At the HSE06 level, K2TeI2Cl4 (#12) shows a calculated bandgap of 2.45 eV.
At the HSE06 level, Pt3Cs2Se4 (#69) shows a calculated bandgap of 2.16 eV.
At the LDA level, YRbTe2 (#166) shows a calculated bandgap of 1.02 eV.
According to r2SCAN, BeTa2B6 (#191) has a calculated bandgap of 0.00 eV.
At the r2SCAN+U level, MoMgF6 (#148) shows a calculated bandgap of 1.95 eV.
At the HSE06@PBE level, AlGaInN3 (#156) shows a calculated bandgap of 1.94 eV.
According to optB86b-vdW, NaZnSb (P4/nmm) (at 1 GPa) has a calculated bandgap of 0.00 eV.
According to GLLB-SC, rocksalt BaSe (6 GPa) has a calculated bandgap of 3.40 eV. In experiments on BaSe (Fm-3m) at ambient pressure, the band gap is 3.6 eV.
At the HSE06+D3 level, GaIn2AsSe3 (#156) shows a calculated bandgap of 1.35 eV.
According to r2SCAN+rVV10, Te6ICl2 (Cm) has a calculated bandgap of 0.71 eV.
According to PBE, CrCuS2(11-20) (#160) (film thickness 7.0 Å) has a calculated bandgap of 0.00 eV. As measured, CrCuS2 (R3m) has a band gap of 0.83 eV (nanostructure, UV-vis-NIR absorption).
At the evGW0 level, RhTe6Cl3 (#167) shows a calculated bandgap of 1.93 eV.